Computed values

Formula	Space group	Case	Functional	Remark	Result	experiment
rock-salt BaTe	Fm-3m	-	the RPA on formation and cohesion (on r²SCAN's orbitals)	-	formation energy from exact exchange plus RPA correlation (EXX+RPA) -2.10 eV per atom; RPA cohesive energy 4.10 eV per atom	formation enthalpy -64.4 kcal/mol (298 K), cohesive energy 707 kJ/mol (heats of formation)
SmInS3	Pnma	-	HSE06+D3	-	ρ 5.70 g/cm3	SmInS3 (orthorhombic, Pbam): density 5.08 g/cm³ (directly measured density)
Rb2TcI2Cl4	I4/mmm	-	r²SCAN+rVV10 shifted to the HSE06 gap	-	index of refraction at 589 nm for light polarized perpendicular to the c-axis 2.12; c-axis refractive index at 589 nm 2.47	-
CaPt2Si	Pnma	-	DFT-r2SCAN	-	electron occupation of the 5d subshell per platinum atom 9.2; centroid of the occupied Pt 5d PDOS (E_F = 0) -3.46 eV; electron occupation of the 3p subshell per silicon atom 3.1; centroid of the occupied Si 3p PDOS (E_F = 0) -4.07 eV	-
defect stannite HgIn2Te4	-	-	r²SCAN+rVV10	-	enthalpy of formation -0.38 eV per atom	-
ordered PbSe0.5Te0.5	P4/nmm	biaxially strained by +0.8% in the (001) plane	DFT-HSE06	-	strain perpendicular to the (001) plane -0.100 %	-
B19 TiAu	Pmma	[010] axis strained uniaxially by -1.5%	PET-OMat-S (machine-learned potential)	-	V/N 17.0 Å^3/atom	unstrained TiAu (Pm-3m): volume 17.23 Å³/atom (diffraction)
Pb3SnSe4	R-3m	biaxially strained by -1% in the (0001) plane	DFT-HSE06	-	V/N 28.6 Å^3/atom	-
tetragonal SnO(001)/orthorhombic Cd2GeAs4(001)	-	-	r²SCAN+rVV10	-	work of separation 0.409 J/m2; minimum distance across the interface d_min 3.42 Å; potential step due to the interface dipole -0.195 eV	-
tetragonal InGaP2(112) [zincblende (110)] with a cubic CaF2(110) overlayer	-	-	r²SCAN+rVV10 with HSE06 band edges	-	barrier height for holes going from CaF2 to InGaP2 -5.34 eV; barrier height for electrons going from InGaP2 to CaF2 2.37 eV	-
BeZnGe2As4	I-42m	electrons	r²SCAN with spin–orbit coupling	The undoped crystal's own electrons and holes change the coefficient by 10 μV/K or more up to 10¹⁸ per cm³ at 300 K, up to 10¹⁹ at 600 K and up to 10¹⁹ at 900 K, and the second set's often at heavier doping and lower temperature too. Those values hang on the gap, and on giving electrons and holes the same relaxation time. r2SCAN can close a real gap. HSE06 gives these bands a gap of 0.37 eV	maximum power factor per unit relaxation time (PF/τ) at room temperature 2.8 ×10¹⁰ W/(m K² s); maximum power factor per unit relaxation time (PF/τ) at 600 K 12 ×10¹⁰ W/(m K² s); maximum power factor per unit relaxation time (PF/τ) at 900 K 26 ×10¹⁰ W/(m K² s)	-
CuInSeS	I212121	-	Boltzmann equation in the hybrid HSE06	-	relative weight of the Wigner coherence term in κ_lat at room temperature (BTE with the HSE06 hybrid functional) 1.89 %; maximum-to-minimum directional phonon thermal conductivity ratio at room temperature from HSE06 1.07; smallest principal value of the lattice thermal conductivity tensor at room temperature (HSE06) 5.49 W m-1 K-1; mode-averaged phonon linewidth normalized by frequency at room temperature with the HSE06 hybrid functional 2.8 %; direction-averaged lattice thermal conductivity κ_lat at room temperature from the HSE06 phonon BTE 5.66 W m-1 K-1	-
Nd4N2Se3	C2/c	-	DFT-r2SCAN	-	Frohlich constant for electrons 1.76; electron-polaron binding energy E_b 62 meV; electron polaron mass 1.2 m0; dimensionless Fröhlich hole–phonon coupling constant 1.98; binding energy E_pol of a hole polaron 69 meV; hole effective mass including the polaron correction 1.6 m0	-
(110)-oriented ScZrN2 surface	P4/mmm	sites: 1	RPA, on RPBE's structures	-	hydrogen adsorption energy in the random phase approximation 0.12 eV; chlorine adsorption energy in the random phase approximation -2.08 eV; hydrogen adsorption energy minus chlorine adsorption energy within the random-phase approximation (RPA) 2.20 eV	-
SrInCuS3	Cmcm	-	DFT-HSE06	-	calculated min. direct gap 1.609 eV	-
LiAcHf2N4	Cmcm	-	DFT-r2SCAN	-	energy above the convex hull 0.0 meV per atom; E_coh per atom 6.30 eV per atom; ρ 10.53 g/cm3; ΔH_f (incl. SOC) -1.671 eV per atom	-
Mn2CoPt8	C2/m	-	DFT-r2SCAN	-	unsigned on-site spin magnetic moment (Mn, w/ SOC) 3.99 μ_B; unsigned on-site spin magnetic moment (Co, w/ SOC) 2.27 μ_B; total spin magnetization with SOC 2.99 μB per formula unit	-
KMgVO4	Cmcm	-	DFT-PBEsol	-	electron band mass 4.72 m0	-
LaMn2SiN	Cmcm	300 K	DFT-r2SCAN	-	frequency at 50% cumulative lattice thermal conductivity 65 1/cm; frequency at 90% cumulative lattice thermal conductivity 156 1/cm	-
ordered Cd0.5Hg0.5S	I-42d	biaxially strained by +1.5% in the (100) plane	optB88-vdW	without LO-TO splitting	maximum zone-center phonon frequency (no LO-TO splitting) 284 1/cm	-
EuY2Se4	Pnma	-	r²SCAN+rVV10	-	bulk elastic modulus 55 GPa	-
ZrTaCo2	Amm2	-	DFT-r2SCAN	-	ε″ (interband, 3 eV) 22; ε″ (interband, 5 eV) 14	-
RbB6	Pm-3m	-	DFT-r2SCAN	-	optical reflectivity R at 450 nm 17 %; optical reflectivity R at 550 nm 3 %; optical reflectivity R at 633 nm 42 %; optical reflectivity R at 650 nm 59 %	-
BeCdSi2As4	I-4	-	DFT-r2SCAN	-	bulk modulus 74.9 GPa	-